The ionization potential is 6.63 eV for No and 4.96 eV for Lr.